Calculated properties

formula; space group; system; method; remark; result; lab value
La5Si2Bi2; No. 64; -; r2SCAN+rVV10; -; "plasma frequency 1.57 eV; rms band velocity at the Fermi level 2.05 ×10⁵ m/s; electrical resistivity times electron MFP 44.9 ×10⁻¹⁶ Ω m²; lowest Drude plasma frequency 1.40 eV; maximum plasma frequency 1.78 eV; ρ × λ (best axis) 34.9 ×10⁻¹⁶ Ω m²"; -
spinel cobalt ferrite; -; -; HSE06; -; "high-frequency dielectric constant 5.11; optical refractive index 2.26; optical birefringence 0.000; sub-bandgap reflectance 0.149; electronic polarizability 10.4 Å³ per formula unit"; refractive index 2.48 (at 589 nm)
Ga4B6O15; No. 146; -; r²SCAN; signs depend on the cell's orientation; "piezoelectric matrix element d11 (strain-charge form) 0.1 pC/N; piezoelectric matrix element d14 (strain-charge form) 0.4 pC/N; piezoelectric matrix element d15 (strain-charge form) 0.1 pC/N; piezoelectric matrix element d22 (strain-charge form) -2.2 pC/N; piezoelectric matrix element d31 (strain-charge form) -0.3 pC/N; piezoelectric matrix element d33 (strain-charge form) 0.1 pC/N"; -
IrPtSi; No. 216; Ge atom occupying a Si lattice site, on 1 of 8 sublattice sites; r²SCAN; -; ΔE_sub 1.37 eV; -
BaMg2Sb2; No. 164; interstitial H, in the growth limit that most favours this defect; r2SCAN+rVV10 with HSE06 band edges; -; formation energy with the Fermi level at midgap 1.28 eV; -
Cs2AuSb; Cmcm; -; r²SCAN; -; "average electronic part of the relative permittivity 6.392; static refractive index n(0) averaged over directions 2.528"; -
SnPt2Se6; No. 162; atomically thin sheet, 2 layers thick; HSEsol; -; surface electron affinity (EA) 4.32 eV; -
TaNi7Pt4; No. 2; -; r²SCAN; -; calculated Eg 0.00 eV; -
SrZn2P2; No. 164; -; GW (G0W0@PBE); -; calculated direct band gap 1.626 eV; smallest direct gap 1.89 eV (powder, diffuse reflectance)
NiCuZn2; No. 59; -; r²SCAN; -; "EFG tensor eigenvalue Vzz for Ni 0.60 ×10²¹ V/m²; nickel electric field gradient (EFG) asymmetry parameter 0.77; absolute value of the nuclear quadrupole coupling constant of nickel 2.33 MHz; max. NQR freq. (Ni) 1.28 MHz; EFG tensor eigenvalue Vzz for Cu -1.27 ×10²¹ V/m²; copper electric field gradient (EFG) asymmetry parameter 0.84"; -
L11 PtCu; -; -; r²SCAN; -; "percent change in lattice parameter a per 1% change in volume 0.31; relative change in cell parameter c (%) for a relative volume change of 1% 0.37"; -
C14H9ClN2O2; No. 4; -; r2SCAN+rVV10; -; "elastic constant C44 15.1 GPa; elastic constant C55 4.9 GPa; elastic constant C66 4.9 GPa; elastic constant C15 3.4 GPa; elastic constant C25 -3.0 GPa; elastic constant C35 -1.4 GPa"; -
CsNa(ClO4)2; No. 166; -; r²SCAN; -; electron effective mass m* 0.59 m₀; -
K2CaCl4; Pbam; -; r2SCAN+rVV10; -; "electron occupation of the 3p subshell per potassium atom 6.0; occupied K 3p band centre relative to the VBM -10.90 eV; electron occupation of the 3p subshell per chlorine atom 5.8; occupied Cl 3p band centre relative to the VBM -0.84 eV"; -
Y2Sc2GaN5; Immm; -; PBEsol; -; lowest optical phonon frequency at Γ (imaginary shown as negative) -187.8 cm-1; -
Cu3Al(100)/B(11-20), fit 3; -; -; r2SCAN+rVV10; this method failed a lab check: work of separation; separation work 2.45 J m⁻²; -
tetragonal palladous oxide; No. 131; uniaxial strain ε = +3% along [001]; r2SCAN0; -; volume 12.3 A^3/atom; unstrained PdO (P42/mmc): volume 12.23 Å³/atom (diffraction)
La4Zn3Al; R-3m; -; r²SCAN; -; "ratio of absorption cross-section to particle volume for a small sphere suspended in water at wavelengths of 400 to 700 nm 17 μm²/μm³; ratio of absorption cross-section to particle volume for a small sphere suspended in water at wavelengths of 700 to 1350 nm 4.4 μm²/μm³"; -
YScCu3; No. 63; -; r²SCAN; -; "mean atoms-in-molecules (AIM) charge on Y 1.68 e; mean atoms-in-molecules (AIM) charge on Sc 1.48 e; mean atoms-in-molecules (AIM) charge on Cu -1.05 e"; -
Rb2NaInF6; Fm-3m; -; r2SCAN shifted to the HSE06 gap; -; "long-wavelength index of refraction 1.44; high-frequency dielectric constant 2.09; refractive index n (λ = 589 nm) 1.45; Abbe value 95; direct optical absorption onset E_onset at 1 μm⁻¹ 8.06 eV; calculated E_onset − Eg 0.28 eV"; -
C8H8Br2O; No. 4; -; r2SCAN+rVV10 shifted to the HSE06 gap; -; "refractive index n along [010] at λ = 589 nm 1.77; real part of the refractive index at 589 nm with the electric field 41° off the a axis 1.84; index of refraction at 589 nm for light polarized 37° from the c-axis 1.96"; -
Cs3K(TeO3)2; P-3m1; -; r2SCAN+rVV10; -; volume 24.0 A^3/atom; -
amorphous Si71Y20La9 oxynitride with 32% N; -; -; r2SCAN+rVV10; a learned potential made the glass; "high-frequency dielectric constant ε∞ 3.34; ε(0) 10.6"; -
zirconium(IV) molybdate; No. 164; holes; r2SCAN with spin–orbit coupling; -; "Seebeck coefficient at 600 K and a carrier concentration of 1e+18 cm⁻³ 849 μV K⁻¹; Seebeck coefficient at 600 K and a carrier concentration of 1e+19 cm⁻³ 650 μV K⁻¹; Seebeck coefficient at 600 K and a carrier concentration of 1e+20 cm⁻³ 452 μV K⁻¹; Seebeck coefficient at 600 K and a carrier concentration of 1e+21 cm⁻³ 255 μV K⁻¹"; -